LaMgNi2Ga2 (P-3m1), under an applied pressure of 3 GPa by PBEsol -> lowest zone-center optical phonon frequency (negative if imaginary) 86.42 cm^-1
Mn2CoAl (P4mm) by r2SCAN -> Drude plasma frequency 3.78 eV, Fermi-surface rms average of v_F 3.70 ×10⁵ m/s, λ × ρ_0 14.8 ×10⁻¹⁶ Ω m², ω_p,min 2.58 eV, highest plasma frequency ω_p in any direction 4.26 eV, best-axis ρλ 13.1 ×10⁻¹⁶ Ω m²
CsNaZn3O4 (Cm) by HSE06 -> calculated energy band gap 3.13 eV
KNdS2 (R-3m), V_S by r2SCAN+rVV10 with HSE06 band edges (remark: further charges may be stable) -> number of unpaired electrons in the +2 charge state 0.00, number of unpaired electrons in the +1 charge state 1, number of unpaired electrons in the 0 charge state 0.00
Li2As (P-62c) by r2SCAN -> bare intraband plasma frequency ħω_p 3.08 eV, minimum Drude plasma frequency over polarization directions 0.43 eV, lowest plasmon energy 15.01 eV, onset of interband transitions 0.73 eV, α_s (opaque sample) 68 %
Tl2Ti3Sn(PO4)6 (R3) by HSE06 -> calculated energy band gap 4.18 eV
Pb4Ga4GeS12 (P-421c) by vdW-DF-cx -> a 12.687 Å, unit-cell edge length c 6.027 Å [measured: a = 12.673, c = 6.128 Å (293 K, diffraction)]
Sr2Zn2O2TeS (P3m1), at 300 K by r2SCAN -> median v_g (heat carriers, lowest-κ direction) 1.9 km/s, median lifetime of the phonons responsible for heat conduction along the hardest heat-flow direction 22 ps
Mn2CuAl3 (P4/mmm) by r2SCAN -> normalized volume derivative of the magnetic moment, (V/M)(dM/dV) 1.07, B 110 GPa
Cs6Au3Br2Cl (C2/m) by r2SCAN+rVV10 -> Cl NQCC (absolute value) 0.253 MHz, highest ν_NQR(Cl) 0.127 MHz
La2GdO3 (P-3m1) by r2SCAN (remark: metallic, and in good metals electrons carry most of the heat) -> ratio of bulk modulus to shear modulus 1.90, longitudinal sound velocity v_L 5.28 km/s, transverse acoustic velocity 2.94 km/s, Debye sound velocity v_D 3.27 km/s, Debye temperature θ_D 385 K, amorphous limit of the lattice thermal conductivity 0.97 W m-1 K-1
KMnP (P4/nmm) by r2SCAN+rVV10 -> mean atomic volume 22.3 Å^3/atom [measured: volume 23.36 Å³/atom (diffraction)]
Sc4Rh3 (R-3m) by r2SCAN -> R(450 nm) 37 %, R(550 nm) 52 %, R(633 nm) 55 %, R(650 nm) 56 %
Rb2AcTa2O7 (I4/mmm) by r2SCAN -> Rb 4p orbital occupancy per atom 5.9, mean energy of the filled rubidium 4p states measured from the Fermi level -13.57 eV, Ac 6d orbital occupancy per atom 1.0, mean energy of the filled actinium 6d states measured from the Fermi level -7.04 eV, Ac 5f orbital occupancy per atom 0.4, mean energy of the filled actinium 5f states measured from the Fermi level -6.48 eV
Sc3As2S (Immm) by r2SCAN -> plasma frequency 4.3 eV, root-mean-square Fermi velocity 0.69 ×10⁶ m/s, total DOS at the Fermi level (both spins) 0.28 per eV per atom, dimensionless electron–phonon coupling (EPC) strength λ 0.22, electron–phonon transport coupling constant λ_tr 0.28, λ_tr-weighted median phonon energy 27 meV
PtVS2 (P63/mmc) by r2SCAN -> Pt 5d orbital occupancy per atom 8.8, mean energy of the filled platinum 5d states measured from the Fermi level -2.80 eV, V 3d orbital occupancy per atom 4.0, mean energy of the filled vanadium 3d states measured from the Fermi level -2.45 eV, S 3p orbital occupancy per atom 4.4, mean energy of the filled sulfur 3p states measured from the Fermi level -4.59 eV